According to PBEsol, quasi-harmonic to first order, at constant pressure, with the electrons' part, if any, Al₄Ni₃Ru in Im3̄m has a PBEsol specific heat at constant pressure at 300 K of 183.2 J/(mol K).

At the PET-OMAD-S (machine-learned potential) level, chalcopyrite InLiTe₂ shows a linear CTE α_avg (300 K) of 13.49 ppm/°C, a macroscopic Grüneisen parameter at 300 K of 0.890, a molar heat capacity at constant pressure and 300 K of 94.68 J/(mol K) and an entropy S at T = 298.15 K of 163.00 J/(mol K).

At the PET-MAD, harmonic (on a structure that the potential relaxed and DFT didn't) level, K₂S₅Zr₂ in C2/m shows a first phononic band gap edge ratio from a machine-learned interatomic potential (upper/lower, 1 when there is no gap) of 1, a zero-point vibrational energy (ZPVE) from a machine-learning interatomic potential of 35.0 meV atom⁻¹, a vibrational contribution to the entropy at T = 298 K (ML potential) of 283.5 J/(mol K) and a MLIP harmonic CV(298 K) of 207.0 J/(mol K).

According to PBEsol, harmonic, at constant volume, HKSSi in P2₁/m has a vibrational heat capacity at 298 K from PBEsol harmonic phonon calculations of 74.8 J/(mol K).

At the PET-OMAD-S (machine-learned potential) level, C₄Hf₃Nb in Pm3̄m shows a linear CTE α_avg (300 K) of 6.245 ppm/°C, a macroscopic Grüneisen parameter at 300 K of 1.757, a molar heat capacity at constant pressure and 300 K of 152.88 J/(mol K) and an entropy S at T = 298.15 K of 156.88 J/(mol K).

At the a learned potential, harmonic, on a structure that the potential relaxed and DFT didn't level, Ir2Al2Ge in P-3m1 (element: Ge) shows a first phononic band gap edge ratio from a machine-learned interatomic potential (upper/lower, 1 when there is no gap) of 1.13, a zero-point vibrational energy (ZPVE) from a machine-learning interatomic potential of 36.6 meV atom⁻¹, a vibrational contribution to the entropy at T = 298 K (ML potential) of 154.0 J/(mol K), an average vibrational frequency of Ge from a machine-learning potential of 176 1/cm and a single-axis rms vibrational amplitude of germanium at 298 K with a machine learning interatomic potential of 0.094 Å.

According to PBEsol, harmonic, Tl2SnTe5 in I4/mcm (element: Tl) has a PBEsol first phonon gap edge ratio (upper/lower, 1 if gapless) of 1.18, a harmonic ZPVE at the GGA-PBEsol level of 13.8 meV atom⁻¹, a phonon entropy at 298 K calculated with the PBEsol functional of 448.0 J/(mol K), a vibrational heat capacity at 298 K from PBEsol harmonic phonon calculations of 196.8 J/(mol K), a phonon band centre of the Tl sublattice (DFT-PBEsol) of 36 1/cm and a 1D u_rms (Tl, 298 K, PBEsol) of 0.224 Å.

At the DFT (PBEsol) level, zincblende BeS in F4̄3m shows a linear CTE α_avg (300 K) of 5.804 ppm/°C, a macroscopic Grüneisen parameter at 300 K of 0.800, a molar heat capacity at constant pressure and 300 K of 36.16 J/(mol K) and an entropy S at T = 298.15 K of 30.14 J/(mol K). In the lab, BeS (F-43m) shows a heat capacity of 34 J/(mol K) (298 K) and a standard entropy of 8 cal/(mol K) (298 K).

At the DFT (PBE) level, CsCl-type InPd shows a linear CTE α_avg (300 K) of 19.96 ppm/°C, a macroscopic Grüneisen parameter at 300 K of 2.984, a molar heat capacity at constant pressure and 300 K of 52.04 J/(mol K) and an entropy S at T = 298.15 K of 93.24 J/(mol K).

At the DFT (PBEsol) level, NaCl-type BrNa shows a linear CTE α_avg (300 K) of 40.02 ppm/°C, a macroscopic Grüneisen parameter at 300 K of 1.676, a molar heat capacity at constant pressure and 300 K of 51.52 J/(mol K) and an entropy S at T = 298.15 K of 86.38 J/(mol K). When it is measured, the linear thermal expansion coefficient is 43 10⁻⁶/K (NaCl type), the Grüneisen parameter is 1.697 (rock salt, 298 K), the heat capacity is 51.4 J/(mol K) (298.15 K, evaluated compilation) and the standard entropy is 86.8 J/(mol K) (298 K).

According to DFT (PBEsol), L12 Cu₃Pt has a linear CTE α_avg (300 K) of 11.34 ppm/°C, a macroscopic Grüneisen parameter at 300 K of 2.099, a molar heat capacity at constant pressure and 300 K of 97.64 J/(mol K) and an entropy S at T = 298.15 K of 135.04 J/(mol K).

According to PBEsol, quasi-harmonic to first order, at constant pressure, with the electrons' part, if any, ThPaC2 in R-3m has a PBEsol specific heat at constant pressure at 300 K of 92.0 J/(mol K).

At the DFT (PBEsol) level, CdTe₂Zn in R3m shows a minimum optical phonon frequency ω_min at the Γ point (imaginary modes negative) of 33.50 1/cm, a linear CTE α_avg (300 K) of 7.354 ppm/°C, a macroscopic Grüneisen parameter at 300 K of 0.763, a molar heat capacity at constant pressure and 300 K of 97.36 J/(mol K) and an entropy S at T = 298.15 K of 176.72 J/(mol K).

At the DFT (PBEsol) level, corundum-type Ga₂O₃ (at 3 GPa) shows a minimum optical phonon frequency ω_min at the Γ point (imaginary modes negative) of 155.1 1/cm, a linear CTE α_avg (300 K) of 6.395 ppm/°C, a macroscopic Grüneisen parameter at 300 K of 1.376, a molar heat capacity at constant pressure and 300 K of 93.85 J/(mol K) and an entropy S at T = 298.15 K of 82.45 J/(mol K). Experimentally, Ga2O3 (C2/m) at ambient pressure has a heat capacity of 91.8 J/(mol K) (298 K). Experimentally, Ga2O3 (α (corundum), R-3c) at ambient pressure has a linear thermal expansion coefficient of 11 10⁻⁶/K (powder, along c). Experimentally, Ga2O3 (β, C2/m) at ambient pressure has a standard entropy of 20.31 cal/(mol K) (298 K).

At the PBEsol, harmonic, at constant volume level, AsOsSb in Pmn2₁ shows a vibrational heat capacity at 298 K from PBEsol harmonic phonon calculations of 70.2 J/(mol K).

According to DFT (PBEsol), InAlP2 in P3m1 has a minimum optical phonon frequency ω_min at the Γ point (imaginary modes negative) of 71.89 1/cm, a linear CTE α_avg (300 K) of 3.348 ppm/°C, a linear thermal expansivity normal to the c-axis at 300 K of 3.342 ppm/°C, a linear thermal expansivity along c at 300 K of 3.361 ppm/°C, a macroscopic Grüneisen parameter at 300 K of 0.480 and a molar heat capacity at constant pressure and 300 K of 87.04 J/(mol K).